Task: estimate the r²SCAN+U result for Cu4O3 in I41/amd.
Answer: net magnetic moment μ 0.00 μB per atom

Q: What does PBEsol give for Mn2CoSi in F-43m (constrained to the Mn2CoZn lattice) (remark: doubtful)?
A: The net magnetic moment μ is 0.75 μB per atom.

Task: estimate the r2SCAN result for Hf2ZrVN4 in Pmmm (constrained to the Hf2ZrTiN4 lattice).
Answer: net magnetic moment μ 0.27 μB per atom

Q: What does vdW-DF2 give for delafossite CuFeO2 (remark: in its own antiferromagnetic order)?
A: The net magnetic moment μ is 0.00 μB per atom.
As measured, CuFeO2 (R-3m) has a saturation moment per atom of 1.25 μB (delafossite, rhombohedral, powder, in a saturating field, 8 K, pulsed-field magnetization).